DFT results

* LiSb3O8 (space group P21/c): r2SCAN shear modulus μ 90.2 GPa, Young's modulus 226 GPa, transverse contraction ratio 0.25, density ρ 6.11 g/cm^3, bulk modulus 151 GPa, universal anisotropy index (5G_V/G$_{R}$ + K$_{V}$/K$_{R}$ − 6) 1.1
* LiGaSi$_{2}$O$_{6}$ clinopyroxene (space group No. 15), $\mathrm{Al_{Si}}$ defect: r²SCAN with HSE06 band edges (remark: The perfect crystal gains by a distortion that a defect or a carrier set off in another calculation, so it is probably unstable at 0 K, and these numbers are for the undistorted form) ZPL (e⁻ capture at q = 0) 4.97 eV, relaxation energy for electron capture in charge state 0 1.46 eV, average phonon energy for electron capture in charge state 0 69 meV, lower bound on the Huang–Rhys factor S for electron capture in charge state 0 21.3, emission peak energy for radiative electron capture in charge state 0 3.51 eV
* laurionite-type Ba(OH)I: r²SCAN+rVV10 root-mean-square displacement of Ba along one axis at 0 K 0.044 Å, root-mean-square displacement of O along one axis at 0 K 0.070 Å, root-mean-square displacement of H along one axis at 0 K 0.166 Å, root-mean-square displacement of I along one axis at 0 K 0.048 Å
* Sr$_{2}$Cu$_{2}$SbP (space group No. 187): r2SCAN V$_{zz}$(Sr) -1.43 ×10²¹ V/m², asymmetry parameter of the electric field gradient at Sr 0.00, modulus of the strontium nuclear quadrupole coupling e²Qq/h 10.5 MHz, max. NQR freq. (Sr) 1.75 MHz, V$_{zz}$(Sb) 2.31 ×10²¹ V/m², asymmetry parameter of the electric field gradient at Sb 0.00
* ilmenite-type NiMnO$_{3}$: r²SCAN+U shear modulus μ 109 GPa, Young's modulus 277 GPa
* Ba$_{2}$B$_{10}$O$_{17}$ (space group No. 2): r²SCAN+rVV10 average volume per atom 10 Å³/atom [experiment: volume = 10.64 Å³/atom (296 K, diffraction)]
* scheelite SrWO$_{4}$: PBE a 5.488 Å, c 12.125 Å [experiment: a = 5.4 Å (tetragonal)]
* non-crystalline Se-Ga-S (9 at.% Ga and 9 at.% S, balance Se): r²SCAN+rVV10 (remark: a learned potential made the glass; its conductivities tend to be high) Cahill minimum lattice thermal conductivity at 300 K 0.26 W/m-K, Cahill–Pohl κ$_{min}$ in the high-temperature limit 0.26 W/m-K, longitudinal sound velocity v$_{l}$ 2.15 km s⁻¹, transverse sound velocity 1.16 km s⁻¹